HSE06+D3(BJ) predicts that BiSb$_{3}$Se$_{6}$ (space group Pm) has a calculated E$_{g}$^dir of 0.292 eV.
DSH gives PbTi2O5 (space group Pmmn) (on the lattice of CaTi2O5) a calculated E$_{g}$^dir of 4.449 eV.
HSE06 hybrid DFT gives CsCuSe (space group Cmcm) a calculated E$_{g}$^dir of 2.801 eV and a hole effective mass m$_{h}$* harmonically averaged over directions of 0.679 m_e.
r²SCAN-L gives C$_{8}$H$_{10}$O$_{4}$ (space group P2$_{1}$) a calculated E$_{g}$^dir of 4.980 eV.
HSE06 hybrid DFT gives LiYLuF$_{7}$ (space group Amm2) a calculated E$_{g}$^dir of 8.197 eV.
Experimentally, Zn3V2O8 (Cmce) has a band gap of 2.96 eV (powder, UV-vis absorption edge with integrating sphere). PBE0 predicts that Zn3V2O8 (space group P-1) has a calculated E$_{g}$^dir of 5.234 eV.
In the lab, Mg0.5Zn0.5O (alloy, P63mc) shows a band gap of 4.5 eV (film). HSE06@PBE gives ordered Mg$_{0.5}$Zn$_{0.5}$O (space group R3m) (+2% biaxial strain in (0001), no Poisson relaxation) a calculated E$_{g}$^dir of 3.329 eV.
DFT (PBEsol) gives a (11-20)-oriented MgAgCl$_{3}$ surface (space group R-3) (9.7 Å slab) a calculated E$_{g}$^dir of 2.840 eV.